First-principles data

formula & symmetry & system & theory & remark & result & measured \\
\hline
lead(IV) sulfide & I4/mcm & neutral vacant S site, 24-atom cell & DFT-HSE06 & - & computed widest gap near the Fermi level 0.584 eV; computed gap between filled and empty levels 0.584 eV & - \\
LuAP & R3c & Cd-for-Al substitution, 12.5% Cd & DFT-r2SCAN & - & computed widest gap near the Fermi level 4.820 eV; computed gap between filled and empty levels 0.000 eV & - \\
phoenicochroite (CrPb$_{2}$O$_{5}$) & - & neutral vacant O site (site 3 of 4), 32-atom cell & DFT-HSE06 & doubtful & computed widest gap near the Fermi level 2.083 eV & CrPb2O5 (C2/m): band gap = 2.2 eV (film, spectral photoconductivity) \\
ordered Sc$_{0.8}$Al$_{0.2}$N & C2/m & - & r2SCAN+rVV10 & - & computed widest gap near the Fermi level 0.565 eV; computed gap between filled and empty levels 0.565 eV & - \\
3C-germanium carbide & - & As-for-C substitution, 1 in 16 & DFT-r2SCAN & - & computed widest gap near the Fermi level 1.204 eV; computed gap between filled and empty levels 0.000 eV & - \\
Sn$_{2}$Ge$_{5}$Si$_{5}$ & P3m1 & neutral Si-on-Ge antisite (site 2 of 5), 36-atom cell & DFT-HSE06 & - & computed widest gap near the Fermi level 0.237 eV; computed gap between filled and empty levels 0.237 eV & - \\
ordered In$_{0.5}$Ga$_{0.5}$S$_{0.25}$Se$_{0.75}$ & P3m1 & - & HSE06+D3(BJ)-ATM & - & computed widest gap near the Fermi level 1.177 eV; computed gap between filled and empty levels 1.177 eV & - \\
MoSeTe & P$\bar{6}$m2 & neutral Mo-on-Se antisite, 24-atom cell & DFT-HSE06 & doubtful & computed widest gap near the Fermi level 0.632 eV; net spin moment of the cell 2 μB & - \\
hexagonal germanium dioxide & - & H-for-O substitution, 1 in 18 & PBE+D3 & - & computed widest gap near the Fermi level 2.050 eV; computed gap between filled and empty levels 0.358 eV & undoped GeO2 (hexagonal, quartz type, P3121): band gap = 6.6 eV \\
macedonite (lead titanate) & - & - & AM05 & - & computed widest gap near the Fermi level 1.771 eV; computed gap between filled and empty levels 1.771 eV & - \\
β-gallium oxide & - & Hg-for-Ga substitution (4-fold site), 8.33% Hg & PBE+D3(BJ) & - & computed widest gap near the Fermi level 1.448 eV; computed gap between filled and empty levels 0.190 eV & undoped Ga2O3 (β, C2/m): band gap = 4.8 eV (298 K) \\
ordered Cd$_{0.5}$Zn$_{0.5}$S$_{0.5}$Se$_{0.5}$ & R3m & neutral vacant Cd site, 28-atom cell & DFT-PBEsol & doubtful: the moment doesn't fit the electron count, so bands are partly filled on this k-mesh & computed widest gap near the Fermi level 1.213 eV; computed gap between filled and empty levels 0.000 eV & Cd0.5Zn0.5S0.5Se0.5 (wurtzite, P63mc): band gap = 2.45 eV (film, 300 K, optical transmission) \\